Measured properties

## Na3AlH6 (P21/c, 20 atoms per cell, diffraction)
Measured results
cell volume: 229.6 Å³, or 11.48 Å³ per atom

## Cu3Se2 (P-421m, Z = 2, diffraction)
Measured results
cell volume: 175.4 Å³, or 17.54 Å³ per atom

## C9H7N3OS (P-1, 42 atoms per cell, 298 K, diffraction)
Measured results
cell volume: 460.6 Å³, or 10.97 Å³ per atom

## BaY2CoO5 (Pnma, Z = 4, diffraction)
Measured results
cell volume: 496.1 Å³, or 13.78 Å³ per atom

## C7H6AuCl3N2 (Cc, Z = 4, 110 K, diffraction)
Measured results
cell volume: 1018 Å³, or 13.39 Å³ per atom

## Ce5Si4 (Zr5Si4 type, P41212, 36 atoms per cell)
Measured results
cell volume: 945.8 Å³, or 26.27 Å³ per atom

## Ni3Pb2S2 (β, shandite, R-3m, hexagonal axes, Z = 3, 298 K, natural specimen, X-ray diffraction)
Measured results
cell volume: 367.8 Å³, or 17.51 Å³ per atom

## Nb7Fe3B8 (hexagonal Nb7Fe3B8 type, P6/mmm, Z = 1, powder X-ray diffraction)
Measured results
cell volume: 198.2 Å³, or 11.01 Å³ per atom

## RhTe2 (pyrite, Pa-3, Z = 4, low-temperature form)
Measured results
cell volume: 267.2 Å³, or 22.27 Å³ per atom

## Cu5Se4Cl2O12 (P21/c, Z = 2, 293 K, diffraction)
Measured results
cell volume: 684.7 Å³, or 14.88 Å³ per atom

## Ce3Al2I2 (C2/m, Z = 4, 293 K, diffraction)
Measured results
cell volume: 869.7 Å³, or 31.06 Å³ per atom

## Be13Zr (D2_3, Fm-3c, Z = 8)
Measured results
cell volume: 1013 Å³, or 9.05 Å³ per atom

## Re (P63/mmc, 2 atoms per cell, 298 K, X-ray diffraction)
Measured results
cell volume: 29.42 Å³, or 14.71 Å³ per atom

## C8H24Br3N4O4Pd (C2, 88 atoms per cell, 93 K, diffraction)
Measured results
cell volume: 829.5 Å³, or 9.43 Å³ per atom

## LiIO3 (P42/n, Z = 8, diffraction)
Measured results
cell volume: 590.4 Å³, or 14.76 Å³ per atom

## CuCrSe2 (R3m, hexagonal axes, 12 atoms per cell, X-ray powder diffraction)
Measured results
cell volume: 226.9 Å³, or 18.91 Å³ per atom

## RbH2SNO3 (Pbca, 64 atoms per cell, 298 K, diffraction)
Measured results
cell volume: 839.3 Å³, or 13.11 Å³ per atom

## MnNi3 (L1_2, Pm-3m, Z = 1)
Measured results
cell volume: 46.38 Å³, or 11.60 Å³ per atom

## Co2Ge3Se3 (R3, hexagonal axes, 96 atoms per cell, diffraction)
Measured results
cell volume: 1715 Å³, or 17.86 Å³ per atom

## BaBiO3 (cubic double perovskite, Fm-3m, Z = 8, 873 K, neutron powder diffraction)
Measured results
cell volume: 674.2 Å³, or 16.85 Å³ per atom

## PbSb2Te4 (R-3m, hexagonal axes, 21 atoms per cell, X-ray diffraction)
Measured results
cell volume: 683.5 Å³, or 32.55 Å³ per atom

## SrVO3 (Pm-3m, 5 atoms per cell, diffraction)
Measured results
cell volume: 56.66 Å³, or 11.33 Å³ per atom

## Hf2Ir (Ti2Ni type, Fd-3m, 96 atoms per cell)
Measured results
cell volume: 1885 Å³, or 19.63 Å³ per atom

## Ti2InC (211 MAX phase, hexagonal, P63/mmc, 8 atoms per cell, powder, 300 K, synchrotron XRD)
Measured results
cell volume: 119.9 Å³, or 14.98 Å³ per atom